First-principles data

Formula  Space group  expt.  Functional  Remark  Result
Mg6ZnFeO8  Cmmm  -  DFT-r2SCAN  -  T<sub>N</sub> 149 K; mean-field critical temperature 306 K; θ<sub>CW</sub> -295 K; width of the magnon spectrum 42 meV; largest spin-wave velocity 19 km/s; velocity of the slowest spin waves 3.0 km/s
ZnInCrS4  Imma  -  DFT-r2SCAN  -  T<sub>N</sub> 57 K; mean-field critical temperature 99 K; θ<sub>CW</sub> 24 K; width of the magnon spectrum 33 meV; largest spin-wave velocity 5.1 km/s; velocity of the slowest spin waves 2.4 km/s
La<sub>2</sub>CuTi<sub>3</sub>O<sub>10</sub>  I-4m2  -  r2SCAN+U  -  T<sub>N</sub> 13 K; mean-field critical temperature 31 K; θ<sub>CW</sub> -31 K; width of the magnon spectrum 16 meV; largest spin-wave velocity 6.7 km/s
TiMnRhGa  I-4m2  -  DFT-r2SCAN  -  T<sub>N</sub> 426 K; mean-field critical temperature 557 K; θ<sub>CW</sub> -742 K; width of the magnon spectrum 93 meV
ilmenite CoTiO<sub>3</sub>  -  Néel temperature = 38 K (from the dielectric permittivity, on a single crystal), Curie-Weiss temperature = -4.5 K (ilmenite, dc susceptibility)  r2SCAN+U  -  T<sub>N</sub> 36 K; mean-field critical temperature 52 K; θ<sub>CW</sub> 28 K; width of the magnon spectrum 16 meV; largest spin-wave velocity 1.4 km/s
ScMnNiP<sub>2</sub>  I-4m2  -  DFT-r2SCAN  With all its spins parallel, the crystal lies 7.8 meV per spin above this order in r2SCAN, which is far less than in the model. So its spins don't follow the model, and none of these values can be relied on  T<sub>N</sub> 529 K; mean-field critical temperature 663 K; θ<sub>CW</sub> 415 K; width of the magnon spectrum 149 meV; largest spin-wave velocity 24 km/s
Ca<sub>2</sub>RhIr<sub>3</sub>  R-3m  -  DFT-r2SCAN  -  T<sub>N</sub> 52 K; mean-field critical temperature 65 K; θ<sub>CW</sub> 58 K; width of the magnon spectrum 242 meV
NaGdO2  I41/amd  Néel temperature = 2.4 K; NaGdO2 (phase not stated): Curie-Weiss temperature = -15 K  DFT-r2SCAN  -  T<sub>N</sub> 8.9 K; mean-field critical temperature 17 K; θ<sub>CW</sub> -26 K; width of the magnon spectrum 1.6 meV; largest spin-wave velocity 0.63 km/s; velocity of the slowest spin waves 0.22 km/s
AlRuO<sub>4</sub>  P2<sub>1</sub>/c  -  DFT-r2SCAN  -  T<sub>N</sub> 278 K; mean-field critical temperature 428 K; θ<sub>CW</sub> -435 K; width of the magnon spectrum 97 meV; largest spin-wave velocity 39 km/s; velocity of the slowest spin waves 16 km/s
YCo<sub>2</sub>RhB<sub>2</sub>  Cmmm  -  DFT-r2SCAN  -  T<sub>N</sub> 231 K; mean-field critical temperature 376 K; width of the magnon spectrum 628 meV; largest spin-wave velocity 100 km/s
MgV4O10  P-1  -  r2SCAN+U  -  T<sub>N</sub> 11 K; mean-field critical temperature 18 K; θ<sub>CW</sub> 7.0 K; width of the magnon spectrum 14 meV; largest spin-wave velocity 2.8 km/s; velocity of the slowest spin waves 1.3 km/s
Sc<sub>5</sub>Co<sub>4</sub>Ru  P4/mmm  -  DFT-r2SCAN  -  T<sub>N</sub> 556 K; mean-field critical temperature 693 K; θ<sub>CW</sub> 418 K
Ag<sub>2</sub>MnGeS<sub>4</sub>  I-42m  -  DFT-r2SCAN  -  T<sub>N</sub> 14 K; mean-field critical temperature 31 K; θ<sub>CW</sub> -47 K; width of the magnon spectrum 4.1 meV; largest spin-wave velocity 3.4 km/s
CrSbO<sub>4</sub>  I-4m2  -  r2SCAN+U  -  T<sub>N</sub> 6.8 K; mean-field critical temperature 17 K; θ<sub>CW</sub> 8.6 K
FeInF<sub>5</sub>  Immm  -  r2SCAN+U  -  T<sub>N</sub> 1.6 K; mean-field critical temperature 9.0 K; θ<sub>CW</sub> -12 K; width of the magnon spectrum 1.4 meV; largest spin-wave velocity 0.77 km/s; velocity of the slowest spin waves 0.10 km/s
La3Al2VO9  C2/m  -  r2SCAN+U  -  T<sub>N</sub> 18 K; mean-field critical temperature 32 K; θ<sub>CW</sub> -33 K; width of the magnon spectrum 8.4 meV; largest spin-wave velocity 5.8 km/s; velocity of the slowest spin waves 1.1 km/s
AlVMoO<sub>6</sub>  P4<sub>2</sub>nm  -  r2SCAN+U  -  T<sub>N</sub> 37 K; mean-field critical temperature 88 K; θ<sub>CW</sub> -34 K; width of the magnon spectrum 56 meV; largest spin-wave velocity 14 km/s; velocity of the slowest spin waves 6.0 km/s
CoTeO4  P2/m  -  r2SCAN+U+rVV10  -  T<sub>N</sub> 23 K; mean-field critical temperature 42 K; θ<sub>CW</sub> 7.6 K; width of the magnon spectrum 13 meV; largest spin-wave velocity 2.4 km/s; velocity of the slowest spin waves 0.39 km/s